Calculated properties

Calculations on GaAlTe3 (space group Cc, no. 9) with HSE06 yield a calculated band gap of 1.40 eV. Experimentally, RuO2 (P42/mnm) has a band gap of 0 eV (a metal, no gap). Calculations on ruthenium dioxide (space group C2/m, no. 12) with HSE03 yield a calculated band gap of 0.00 eV. With HSE06, we obtain for MnPb2 (space group I4/mcm, no. 140) (on the lattice of MnSn2) a calculated band gap of 0.00 eV. Calculations on NiAs-type IrSb with r2SCAN yield a calculated band gap of 0.00 eV. Calculations on Rh6PtSn (space group C2/m) with r2SCAN yield a calculated band gap of 0.00 eV. With HSE06+D3, we obtain for InSiS3 (space group P-31m) (-1% biaxial strain in the (0001) plane) a calculated band gap of 2.47 eV. Calculations on ordered Mg0.25Cd0.75Se (space group P-43m, no. 215) with AM05 yield a calculated band gap of 1.06 eV. Calculations on CsNa2PO4 (space group I-42m, no. 121) (on the lattice of CsNa2VO4) with HSE06 yield a calculated band gap of 5.35 eV.